Simulation summary

Ta2Re3 in R-3m by DFT-PBEsol → c33 521.3 GPa, c44 151.1 GPa, unscreened plasma energy averaged over polarisation directions 6.409 eV, ωp (basal plane) 6.352 eV, bare c-axis plasma frequency ωp,c 6.521 eV, ρ × λ (directional average) 8.413 10⁻¹⁶ Ω m²
CdZnS2 in P3m1, no. 156 by DFT-PBE → c33 114.8 GPa, c44 19.76 GPa, Poisson's ratio (Voigt–Reuss–Hill average) 0.330, longitudinal sound speed in the polycrystalline material 4.538 km s⁻¹, transverse elastic wave velocity in the polycrystal 2.287 km s⁻¹, Debye temperature from elastic constants 268.6 K
W2Al3 in I4/mmm, no. 139 by DFT-PBEsol → c33 286.5 GPa, c44 108.1 GPa, unscreened plasma energy averaged over polarisation directions 4.529 eV, ωp (basal plane) 4.758 eV, bare c-axis plasma frequency ωp,c 4.031 eV, ρ × λ (directional average) 12.19 10⁻¹⁶ Ω m²
GeSi2 in P3m1, no. 156 by DFT-PBEsol → c33 181.2 GPa, c44 53.16 GPa, Poisson's ratio (Voigt–Reuss–Hill average) 0.219, Vickers hardness (empirical model) 8.927 GPa, longitudinal sound speed in the polycrystalline material 6.934 km s⁻¹, transverse elastic wave velocity in the polycrystal 4.157 km s⁻¹
Cd2STe in P-4m2, +0.75% biaxial strain in the (001) plane by DFT-PBEsol → c33 57.26 GPa, c44 19.75 GPa, strain energy per atom 0.427 meV per atom, average in-plane stress (σxx + σyy)/2 (tensile > 0) 0.303 GPa, Poisson's ratio (Voigt–Reuss–Hill average) 0.361, longitudinal sound speed in the polycrystalline material 3.562 km s⁻¹
PbAs2O6 in P-31m, no. 162 by DFT-PBEsol → c33 149.2 GPa, c44 46.02 GPa, Poisson's ratio (Voigt–Reuss–Hill average) 0.296, longitudinal sound speed in the polycrystalline material 5.567 km s⁻¹, transverse elastic wave velocity in the polycrystal 2.994 km s⁻¹, Debye temperature from elastic constants 425.7 K
strontium nitride hydride in R-3m, no. 166 by DFT-PBEsol → c33 63.87 GPa, c44 25.42 GPa, Poisson's ratio (Voigt–Reuss–Hill average) 0.213, longitudinal sound speed in the polycrystalline material 4.579 km s⁻¹, transverse elastic wave velocity in the polycrystal 2.766 km s⁻¹, Debye temperature from elastic constants 340.2 K
TaNbC in P-3m1, no. 164, superlattice with a 2 + 2 repeat by DFT-r2SCAN → c33 487.9 GPa, c44 113.1 GPa, unscreened plasma energy averaged over polarisation directions 3.465 eV, ωp (basal plane) 3.411 eV, bare c-axis plasma frequency ωp,c 3.571 eV, ρ × λ (directional average) 23.56 10⁻¹⁶ Ω m²
InGaP2 in P3m1, no. 156 by DFT-PBEsol → c33 159.6 GPa, c44 32.44 GPa, Poisson's ratio (Voigt–Reuss–Hill average) 0.273, Vickers hardness (empirical model) 5.932 GPa, longitudinal sound speed in the polycrystalline material 5.278 km s⁻¹, transverse elastic wave velocity in the polycrystal 2.949 km s⁻¹
platinum(II) sulfide in P4_2/mmc, no. 131, -2.25% uniaxial deformation along [001] by DFT-PBEsol → c33 332.3 GPa, c44 20.55 GPa, strain energy per atom 5.537 meV per atom, uniaxial stress σ (positive in tension) -4.196 GPa, Poisson's ratio (Voigt–Reuss–Hill average) 0.406, longitudinal sound speed in the polycrystalline material 4.370 km s⁻¹
Hf2NbCN2 in P-3m1, no. 164 by DFT-PBEsol → c33 479.9 GPa, c44 222.9 GPa, unscreened plasma energy averaged over polarisation directions 6.429 eV, ωp (basal plane) 6.745 eV, bare c-axis plasma frequency ωp,c 5.746 eV, ρ × λ (directional average) 9.214 10⁻¹⁶ Ω m²
CoCuAl3 in P3m1, no. 156 by DFT-PBEsol → c33 293.2 GPa, c44 85.26 GPa, unscreened plasma energy averaged over polarisation directions 4.721 eV, ωp (basal plane) 5.114 eV, bare c-axis plasma frequency ωp,c 3.814 eV, ρ × λ (directional average) 15.33 10⁻¹⁶ Ω m²
Nb2Si2C3 in I4/mmm by DFT-PBEsol → c33 430.8 GPa, c44 66.60 GPa, Poisson's ratio (Voigt–Reuss–Hill average) 0.293, longitudinal sound speed in the polycrystalline material 7.777 km s⁻¹, transverse elastic wave velocity in the polycrystal 4.210 km s⁻¹, Debye temperature from elastic constants 625.8 K
α-molybdenum monoboride by DFT-PBEsol → c33 587.5 GPa, c44 227.2 GPa, Poisson's ratio (Voigt–Reuss–Hill average) 0.229, longitudinal sound speed in the polycrystalline material 8.431 km s⁻¹, transverse elastic wave velocity in the polycrystal 4.998 km s⁻¹, Debye temperature from elastic constants 760.5 K [experiment: MoB (phase not stated): Debye temperature 553 K (calorimetric, low-temperature specific heat)]
TaNbMoC2 in R3m, no. 160 by DFT-PBEsol → c33 481.7 GPa, c44 142.3 GPa, unscreened plasma energy averaged over polarisation directions 5.640 eV, ωp (basal plane) 5.255 eV, bare c-axis plasma frequency ωp,c 6.341 eV, ρ × λ (directional average) 8.732 10⁻¹⁶ Ω m²
rutile germanium dioxide, (001) plane strained biaxially by +1.5% by DFT-PBEsol → c33 541.0 GPa, c44 132.3 GPa, strain energy per atom 4.220 meV per atom, average in-plane stress (σxx + σyy)/2 (tensile > 0) 4.899 GPa, Poisson's ratio (Voigt–Reuss–Hill average) 0.238, longitudinal sound speed in the polycrystalline material 7.804 km s⁻¹ [experiment: unstrained GeO2 (P42/mnm): C44 161.5 GPa (single crystal, ultrasonics); unstrained GeO2 (rutile structure, P42/mnm): C33 599.4 GPa (298 K); unstrained GeO2 (rutile, P42/mnm): longitudinal speed of sound 8.56 km/s (298 K); unstrained GeO2 (tetragonal, P42/mnm): Poisson's ratio 0.26]
HgMgSe2 in R3m, no. 160 by DFT-PBEsol → c33 72.01 GPa, c44 12.26 GPa, Poisson's ratio (Voigt–Reuss–Hill average) 0.367, longitudinal sound speed in the polycrystalline material 3.431 km s⁻¹, transverse elastic wave velocity in the polycrystal 1.574 km s⁻¹, Debye temperature from elastic constants 174.8 K
TiNb2C3 in P-3m1, no. 164 by DFT-r2SCAN → c33 539.2 GPa, c44 222.3 GPa, unscreened plasma energy averaged over polarisation directions 6.179 eV, ωp (basal plane) 6.140 eV, bare c-axis plasma frequency ωp,c 6.257 eV, ρ × λ (directional average) 9.337 10⁻¹⁶ Ω m²
HfWNbC3 in P3m1, no. 156 by DFT-PBEsol → c33 538.6 GPa, c44 250.0 GPa, unscreened plasma energy averaged over polarisation directions 4.743 eV, ωp (basal plane) 4.646 eV, bare c-axis plasma frequency ωp,c 4.931 eV, ρ × λ (directional average) 12.96 10⁻¹⁶ Ω m²
SiC in P3m1, -0.75% biaxial strain in the (0001) plane by DFT-PBEsol → c33 513.5 GPa, c44 128.8 GPa, strain energy per atom 2.265 meV per atom, average in-plane stress (σxx + σyy)/2 (tensile > 0) -4.293 GPa, Poisson's ratio (Voigt–Reuss–Hill average) 0.191, longitudinal sound speed in the polycrystalline material 11.86 km s⁻¹ [experiment: SiC (α (mainly 6H), P63mc): Poisson's ratio 0.16 (ceramic, pressureless sintered with B, residual graphite, density 3.163 g/cm3, ultrasonic wave speeds); unstrained SiC (phase not stated): longitudinal speed of sound 11400 m/s (ceramic, sintered plate, average of nine points, ultrasonic pulse-echo)]
defect chalcopyrite CdIn2Te4 in I-4 by DFT-PBEsol → c33 39.28 GPa, c44 20.27 GPa, Poisson's ratio (Voigt–Reuss–Hill average) 0.268, longitudinal sound speed in the polycrystalline material 2.775 km s⁻¹, transverse elastic wave velocity in the polycrystal 1.563 km s⁻¹, Debye temperature from elastic constants 159.0 K
TaWMoAs3 in P3m1 by DFT-r2SCAN → c33 399.3 GPa, c44 168.9 GPa, unscreened plasma energy averaged over polarisation directions 4.187 eV, ωp (basal plane) 3.753 eV, bare c-axis plasma frequency ωp,c 4.943 eV, ρ × λ (directional average) 13.64 10⁻¹⁶ Ω m²
ThCr2Si2-type ScCo2Si2 by DFT-PBEsol → c33 302.6 GPa, c44 101.1 GPa, Poisson's ratio (Voigt–Reuss–Hill average) 0.262, longitudinal sound speed in the polycrystalline material 7.410 km s⁻¹, transverse elastic wave velocity in the polycrystal 4.210 km s⁻¹, Debye temperature from elastic constants 588.8 K
GaAlN2 in P4/mmm, no. 123, (001) plane strained biaxially by -1.2% by DFT-PBEsol → c33 379.5 GPa, c44 253.9 GPa, strain energy per atom 3.660 meV per atom, average in-plane stress (σxx + σyy)/2 (tensile > 0) -5.573 GPa, Poisson's ratio (Voigt–Reuss–Hill average) 0.203, longitudinal sound speed in the polycrystalline material 9.392 km s⁻¹
Ti2NbCN2 in I4mm, no. 107 by DFT-PBEsol → c33 610.2 GPa, c44 162.3 GPa, unscreened plasma energy averaged over polarisation directions 6.917 eV, ωp (basal plane) 7.890 eV, bare c-axis plasma frequency ωp,c 4.362 eV, ρ × λ (directional average) 7.807 10⁻¹⁶ Ω m²
HfZr2N3 in P-3m1, no. 164 by DFT-PBEsol → c33 442.2 GPa, c44 201.7 GPa, unscreened plasma energy averaged over polarisation directions 8.202 eV, bare c-axis plasma frequency ωp,c 8.023 eV, ρ × λ (directional average) 7.400 10⁻¹⁶ Ω m², ab-plane ρ × λ 7.138 10⁻¹⁶ Ω m²
niobium carbide in P6_3/mmc, no. 194 by DFT-r2SCAN → c33 596.9 GPa, c44 75.33 GPa, unscreened plasma energy averaged over polarisation directions 5.425 eV, ωp (basal plane) 4.104 eV, bare c-axis plasma frequency ωp,c 7.390 eV, ρ × λ (directional average) 9.994 10⁻¹⁶ Ω m²
hexagonal close-packed magnesium by DFT-PBEsol → c33 69.80 GPa, c44 19.03 GPa, unscreened plasma energy averaged over polarisation directions 7.739 eV, ωp (basal plane) 7.571 eV, bare c-axis plasma frequency ωp,c 8.064 eV, ρ × λ (directional average) 9.478 10⁻¹⁶ Ω m² [experiment: C33 61.7 GPa (hcp, single crystal, 298 K), C44 16.42 GPa (single crystal, 298 K, adiabatic, ultrasonic pulse)]
ScInAlN3 in P3m1, no. 156 by DFT-r2SCAN → c33 466.9 GPa, c44 118.3 GPa, Poisson's ratio (Voigt–Reuss–Hill average) 0.249, longitudinal sound speed in the polycrystalline material 8.212 km s⁻¹, transverse elastic wave velocity in the polycrystal 4.745 km s⁻¹, Debye temperature from elastic constants 709.4 K
thallium bismuth sulfide in R-3m, no. 166 by DFT-PBEsol → c33 63.54 GPa, c44 31.84 GPa, Poisson's ratio (Voigt–Reuss–Hill average) 0.279, longitudinal sound speed in the polycrystalline material 3.260 km s⁻¹, transverse elastic wave velocity in the polycrystal 1.805 km s⁻¹, Debye temperature from elastic constants 201.8 K
CdInGaSe4 in I-4 by DFT-PBE → c33 42.21 GPa, c44 21.94 GPa, maximum zone-centre phonon frequency ω_max of the modelled cell 235.5 cm^-1, mixing energy relative to CdIn2Se4 and CdGa2Se4 in the I-4 structure -0.148 meV per atom
NbWSi4 in P4/mmm, no. 123 by DFT-PBEsol → c33 478.1 GPa, c44 207.5 GPa, unscreened plasma energy averaged over polarisation directions 3.742 eV, ωp (basal plane) 4.288 eV, ρ × λ (directional average) 21.98 10⁻¹⁶ Ω m², ab-plane ρ × λ 16.89 10⁻¹⁶ Ω m²